Simulation summary

Formula; Symmetry; System; Functional; Remark; Result; measured
CdGeAsP; Cc; -; r2SCAN shifted to the HSE06 gap; -; "calculated absorption onset relative to the band gap 0.24 eV; energy at which direct absorption first reaches 10 per micrometre 2.16 eV; linear absorption coefficient (direct transitions, 589 nm) 8.1 per μm; ideal PCE at 0.5 μm absorber thickness (direct transitions only) 26.8 %"; -
Sn0.38Zn0.36Ga0.26O1.51 glass; -; -; r2SCAN+rVV10; "a learned potential made the glass; this method failed its lab check; its conductivities tend to be low"; "thermal conductivity (Allen-Feldman, 300 K) 0.826 W/(m·K); 300 K thermal diffusivity 0.317 mm²/s"; -
trigonal CsBaTa6Cl18; No. 163; -; r2SCAN+rVV10; -; "⟨V_Bader⟩(Cs) 38.9 Å3; ⟨V_Bader⟩(Ba) 27.8 Å3; ⟨V_Bader⟩(Ta) 13.6 Å3; ⟨V_Bader⟩(Cl) 27.9 Å3"; -
Sr2Pt3InGe4; P-4m2; -; r2SCAN; -; "a 4.404 Å; c lattice constant 10.59 Å"; -
triclinic ordered GeSe0.25S0.75; No. 2; antisite Se on the S sublattice, most favourable growth environment for this defect, position 2i, (x, y, z) = (0.19, 0.21, 0.66); r2SCAN+rVV10 with HSE06 band edges; -; formation energy E_f of the defect with charge 0 for a Fermi level at the top of the valence band 0.02 eV; -
trigonal LiHgPaCl6; No. 163; -; r2SCAN+rVV10; -; "shear modulus μ 3.6 GPa; Young's modulus E 9.3 GPa; ν 0.29; volumetric mass density 3.56 g/cm3; bulk modulus under hydrostatic loading 6.1 GPa; Ranganathan–Ostoja-Starzewski anisotropy index 2.3"; -
monoclinic Ga2TaNbO8; No. 8; -; r2SCAN; doubtful; reciprocal of the direction-averaged inverse hole effective mass 2.559 m_e; -
Zr2Ni contact to AlGaN2(000-1); -; -; r2SCAN; -; interfacial energy γ -1.02 J m-2; -
orthorhombic Pd14CuSi; No. 38; -; r2SCAN; -; mean atomic volume 15 Å³/atom; -
BaMgAsH; P4/nmm; -; r2SCAN; -; "shear modulus μ 27 GPa; Young's modulus E 66 GPa"; -
monoclinic Y4SnTe4; No. 12; T = 600 K; r2SCAN+rVV10; "metallic, and in good metals electrons carry most of the heat; the lattice part leaves out scattering by electrons, so may be too high"; "lattice thermal conductivity 2.3 W/(m·K); lattice contribution to thermal conductivity in the isotopically pure limit 2.3 W/(m·K); lattice contribution to the thermal conductivity with 100 nm grains 1.7 W/(m·K); lattice thermal diffusivity 1.8 mm²/s; constant-volume heat capacity 1.26 MJ/(m³ K); heat-capacity-weighted anharmonic linewidth (% of frequency) 1.8"; -
orthorhombic V3WIr4; No. 47; -; r2SCAN; -; "total DOS at the Fermi energy calculated with SOC 0.90 per eV per atom; E_coh (SOC) 6.36 eV atom⁻¹"; -
Ga2TeS4; I4/m; Br on S's site, in the growth that favours it most; r2SCAN+rVV10 with HSE06 band edges; further charges may be stable; "formation energy E_f of the defect with charge +1 for a Fermi level at the top of the valence band 0.45 eV; formation energy E_f of the defect with charge 0 for a Fermi level at the top of the valence band 1.99 eV; formation energy E_f of the defect with charge -1 for a Fermi level at the top of the valence band 3.54 eV"; -
trigonal BaNbVO6; No. 143; -; r2SCAN; -; "spontaneous polarization 2.9 μC cm⁻²; upper bound on the polarization switching barrier 29.5 meV atom⁻¹; polar double-well depth (upper bound) 29.5 meV atom⁻¹; upper limit on the intrinsic ferroelectric switching field Esw 184 MV/cm; energy difference ΔE (non-polar reference minus polar structure) 29.5 meV atom⁻¹"; -
AlB2-type VB2; P6/mmm; -; r2SCAN; -; "Vzz at the V nucleus 1.52 ×10²¹ V/m²; electric field gradient asymmetry η at the vanadium nucleus 0.00; absolute value of the nuclear quadrupole coupling constant of vanadium 1.91 MHz; highest V NQR frequency 0.410 MHz; Vzz at the B nucleus 0.29 ×10²¹ V/m²; electric field gradient asymmetry η at the boron nucleus 0.00"; quadrupole coupling = 2.18 MHz (for V, give or take 0.17, for ⁵¹V, by nuclear magnetic resonance)
hexagonal NbAu2(11-20) deposited on cubic ZrOS(110); -; -; r2SCAN+rVV10; this method failed a lab check: work of separation; work of separation per unit area 1.96 J m-2; -
GaAlN2; P3m1; holes; r2SCAN + spin-orbit coupling; -; maximum S²σ/τ at room temperature for abs(S) ≥ 100 μV/K 13 ×10¹⁰ W/(m K² s); -
Y5Si4; P21/c; -; r2SCAN; -; "Y 4d PDOS at EF (states/eV/Y atom) 0.62; Si 3p PDOS at EF (states/eV/Si atom) 0.14"; -
α-quartz silicon dioxide; -; S atom occupying an O lattice site neighboring the O vacancy; PBE0; "S_O–v_O(+2) has rearranged away from the named sites; S_O–v_O(+2) may not be converged"; charge-state transition level (2+/0) referenced to the VBM 3.07 eV; -
monoclinic Cs2IrF2Br4; No. 12; Al atom occupying an Ir lattice site, 1 in every 4 substituted; HISS; doubtful; calculated widest DOS gap near the Fermi level EF 1.619 eV; -
tetragonal Ni5GaAs; No. 123; -; LAK; doubtful: it includes the strain energy of another functional's geometry; ΔEf -0.2 eV atom⁻¹; -
Ca3Cr2Si3O12; Ia-3d; -; PBE; -; spin moment per Cr atom 2.40 Bohr magnetons; -
monoclinic Ca5P8; No. 12; mobile holes (h⁺); HSE06 + spin-orbit coupling; -; "thermoelectric power (TEP) at room temperature with doping of 1e+18 per cubic centimetre 537 uV/K; thermoelectric power (TEP) at room temperature with doping of 1e+19 per cubic centimetre 341 uV/K; thermoelectric power (TEP) at room temperature with doping of 1e+20 per cubic centimetre 160 uV/K; thermoelectric power (TEP) at room temperature with doping of 1e+21 per cubic centimetre 46 uV/K"; -
monoclinic Tl2(SH)Cl; No. 11; -; HSE06; -; "calculated smallest direct band-gap energy Eg,dir 2.43 eV; calculated SOC-corrected band gap 2.24 eV; calculated direct band gap with SOC 2.24 eV"; -